formula  symmetry  system  experiment  method  remark  result
BaIn2O4  P21/c, no. 14  point defect N_O, site 4e, (x, y, z) = (0.46, 0.6, 0.19), μ limit with the lowest defect E_form  -  r2SCAN with HSE06 band edges  -  formation energy with Fermi level at valence band top (charge +2) 0.33 eV; formation energy with Fermi level at valence band top (charge 0) 2.57 eV; formation energy with Fermi level at valence band top (charge -1) 4.16 eV
V2O3  P21/c, no. 14  -  V2O3 (monoclinic, antiferromagnetic insulator, C2/c): band gap 0.75 eV (single crystal, optical conductivity)  HSE06  -  calculated least direct gap 2.38 eV
Sr7Zr(BO3)6  R-3  B vacancy  -  HSE06  -  transition level above valence band (+2/+1) 0.61 eV; transition level below conduction band (+2/+1) 5.25 eV; transition level above valence band (+1/0) 1.45 eV; transition level below conduction band (+1/0) 4.41 eV; transition level above valence band (0/-1) 2.44 eV; transition level below conduction band (0/-1) 3.42 eV
SrZnAsF  -  film, in (100) orientation,, approximately 8 Å thick, with Bi on the outermost As sites  -  vdW-DF2  -  work function 3.1 eV
rocksalt CdTe  Fm-3m, no. 225  -  CdTe (F-43m): density 5.86 g/cm³ (300 K); CdTe (β, F-43m): cohesive energy 2.08 eV per atom (298 K)  r2SCAN+rVV10  -  density 7.22 g/cm³; energy above competing phases 119 meV/atom; cohesive energy 2.31 eV/atom; states at Fermi level 0.42 per eV per atom
LaEuPd4Si4  P4/mmm  -  -  r2SCAN  -  states at the Fermi level per eV per atom of its element (La 5d) 0.74; states at the Fermi level per eV per atom of its element (La 4f) 0.061; states at the Fermi level per eV per atom of its element (Eu 5d) 0.70; states at the Fermi level per eV per atom of its element (Eu 4f) 1.16; states at the Fermi level per eV per atom of its element (Pd 4d) 0.36; states at the Fermi level per eV per atom of its element (Si 3p) 0.44
Nb2VO7  Cc, no. 9  -  -  r2SCAN+U+rVV10  -  formation energy -2.8 eV per atom
CsLiCeTe3  P21/m, no. 11  -  -  r2SCAN + spin-orbit coupling  -  valence spin splitting 0.00 meV; valence spin splitting coefficient α 0.00 eV Å; conduction spin splitting 0.00 meV; conduction spin splitting coefficient α 0.00 eV Å
AlGa3N4  Amm2, no. 38  -  -  LDA  -  mean electron effective mass 0.23 electron masses
WMoCu2Al8  P312, no. 149  point defect Zn_Al (next to 6 Al, 3 Cu and 3 W), 1 of 24 replaced  -  r2SCAN+SOC  -  substitution energy 0.5 eV
NaSi  C2/c  C on Si's site, site 8f at 0.06 0.2 0.69, in the growth that favours it most  -  r2SCAN with HSE06 band edges  -  formation energy with Fermi level at valence band top (charge +2) 2.53 eV; formation energy with Fermi level at valence band top (charge +1) 2.30 eV; formation energy with Fermi level at valence band top (charge 0) 2.20 eV; formation energy with Fermi level at valence band top (charge -1) 4.04 eV; formation energy with Fermi level at valence band top (charge -2) 6.16 eV
bcc Cr(100) on 4H-CdBr2(0001) [4H polytype]  -  -  -  r2SCAN+rVV10  this method failed a lab check: work of separation  work of separation 0.59 J/m²
1:2 ordered perovskite Ba3MgNb2O9  -  -  -  DD-r2SCANH with spin-orbit coupling  -  calculated band gap 5.1 eV
Sc2RuIn  P4/mmm, no. 123  -  -  r2SCAN  -  nearest neighbours (Sc–Ru) 2.78 Å; nearest neighbours (Sc–In) 3.10 Å
Au5InP  P4/mmm, no. 123  -  -  r2SCAN  -  formation energy 0.0 eV per atom
Hf4Co2Cu  R-3m, no. 166  -  -  PBEsol  -  volume 17 Å³ per atom
BiCuSnS4  Imma, no. 74  -  -  HSE06  -  calculated least direct gap 0.98 eV; calculated band gap with spin-orbit coupling 0.29 eV; calculated least direct gap with spin-orbit coupling 0.98 eV
HfZr3Ga2  Fmm2, no. 42  -  -  SCAN  doubtful: it includes the strain energy of another functional's geometry  formation energy -0.5 eV per atom
Zr5In2Ge2  Cmce, no. 64  -  -  r2SCAN  -  states at the Fermi level 0.54 per eV per atom
NaCl-type HoBi  -  hole carriers  -  HSE06  -  Seebeck coefficient at 300 K (doping 1e+18 per cm³) -5 μV/K; Seebeck coefficient at 300 K (doping 1e+19 per cm³) -5 μV/K; Seebeck coefficient at 300 K (doping 1e+20 per cm³) -5 μV/K; Seebeck coefficient at 300 K (doping 1e+21 per cm³) 5 μV/K
Ba2PdO3  Immm  -  -  HSE06 + spin-orbit coupling  -  undoped conductivity over relaxation time (a, 900 K) 0.00012 ×10¹⁸ per Ω m s; undoped conductivity over relaxation time (b, 900 K) 0.0012 ×10¹⁸ per Ω m s; undoped conductivity over relaxation time (c, 900 K) 4.6e-05 ×10¹⁸ per Ω m s
Cr3B4  Immm  neutral B vacancy, site 4i at 0 0 0.43, B-rich  -  r2SCAN  -  unrelaxed formation energy 1.71 eV; change of net moment 0.4 μB
In3Se4  R-3m  -  -  r2SCAN+rVV10  -  unscreened plasma energy of free electrons 3.38 eV; least unscreened plasma energy over polarisations 1.20 eV; lowest plasmon 15.51 eV; interband onset 1.11 eV; sunlight absorbed by an opaque piece 62 %; daylight through a 10 nm film 60 %
Ca3Nd2Ge4  P21/c, no. 14  -  -  r2SCAN  -  formation energy -0.9 eV per atom